## Co3W (P63/mmc, 8 atoms per cell, diffraction)
Lab-measured results
unit-cell volume: 94 Å³

## CeIr3 (R-3m, hexagonal axes, Z = 9, diffraction)
Lab-measured results
unit-cell volume: 635 Å³

## YMn2Ge2 (ThCr2Si2 type, I4/mmm, 10 atoms per cell, powder, 293 K, neutron diffraction)
Lab-measured results
unit-cell volume: 172 Å³

## GdCu2Ge2 (I4/mmm, Z = 2, single crystal, single-crystal X-ray diffraction)
Lab-measured results
unit-cell volume: 169 Å³

## Ba5B3O9F (Pnma, Z = 4, 293 K, diffraction)
Lab-measured results
unit-cell volume: 1160 Å³

## YbSe (NaCl type, Fm-3m, 8 atoms per cell, 298 K)
Lab-measured results
unit-cell volume: 209 Å³

## C3H6O2N (P21, Z = 4, 153 K, diffraction)
Lab-measured results
unit-cell volume: 406 Å³

## Co2CrAl (L2_1, Fm-3m, Z = 4, polycrystal, annealed 1100 K, 5 d)
Lab-measured results
unit-cell volume: 189 Å³

## V2B3 (Cmcm, 20 atoms per cell, diffraction)
Lab-measured results
unit-cell volume: 168 Å³

## CoAl (CsCl type, Pm-3m, Z = 1)
Lab-measured results
unit-cell volume: 23 Å³

## IrSb3 (skutterudite, Im-3, Z = 8)
Lab-measured results
unit-cell volume: 792 Å³

## CdSiP2 (chalcopyrite, I-42d, Z = 4, 298 K)
Lab-measured results
unit-cell volume: 336 Å³

## C7H13InO2 (P-1, Z = 2, 293 K, diffraction)
Lab-measured results
unit-cell volume: 479 Å³

## GdNi2 (Fd-3m, Z = 8, polycrystal, powder X-ray diffraction)
Lab-measured results
unit-cell volume: 375 Å³

## CoSe2 (C2 (pyrite type), Pa-3, Z = 4)
Lab-measured results
unit-cell volume: 200 Å³

## HgMn (CsCl type, Pm-3m, Z = 1)
Lab-measured results
unit-cell volume: 36 Å³

## NiS (millerite, R3m, hexagonal axes, 18 atoms per cell)
Lab-measured results
unit-cell volume: 250 Å³

## Ca6Al7O16 (I-43d, Z = 4, diffraction)
Lab-measured results
unit-cell volume: 1720 Å³

## ZnMo8O10 (I41md, Z = 4)
Lab-measured results
unit-cell volume: 864 Å³

## Dy (hcp, P63/mmc, 2 atoms per cell, 300 K)
Lab-measured results
unit-cell volume: 63 Å³

## NiSe2 (pyrite type, Pa-3, Z = 4)
Lab-measured results
unit-cell volume: 211 Å³

## Li2AgSn2 (I41/amd, Z = 4, single crystal, single-crystal X-ray diffraction)
Lab-measured results
unit-cell volume: 420 Å³

## Lu6Sb2Mo (P-62m, Z = 1, diffraction)
Lab-measured results
unit-cell volume: 232 Å³

## LaOF (R-3m, hexagonal axes, 18 atoms per cell)
Lab-measured results
unit-cell volume: 288 Å³

## Cs3NbSe4 (Pnma, Z = 4, 293 K, diffraction)
Lab-measured results
unit-cell volume: 1260 Å³

## PdBiTe (cobaltite type, P213, 12 atoms per cell)
Lab-measured results
unit-cell volume: 295 Å³

## Co2Nb (C15, Fd-3m, Z = 8, powder, XRD Rietveld)
Lab-measured results
unit-cell volume: 310 Å³

## Al4C3 (R-3m, hexagonal axes, 21 atoms per cell, powder X-ray diffraction)
Lab-measured results
unit-cell volume: 241 Å³

## BeNi (CsCl type, Pm-3m, 2 atoms per cell)
Lab-measured results
unit-cell volume: 18 Å³

## BaLiB9O15 (R3c, hexagonal axes, 156 atoms per cell, 290 K, diffraction)
Lab-measured results
unit-cell volume: 1780 Å³

## La2B4Rh5 (Fmmm, 44 atoms per cell, diffraction)
Lab-measured results
unit-cell volume: 623 Å³

## Mn2CoAl (F-43m, 16 atoms per cell, polycrystal, powder X-ray diffraction)
Lab-measured results
unit-cell volume: 195 Å³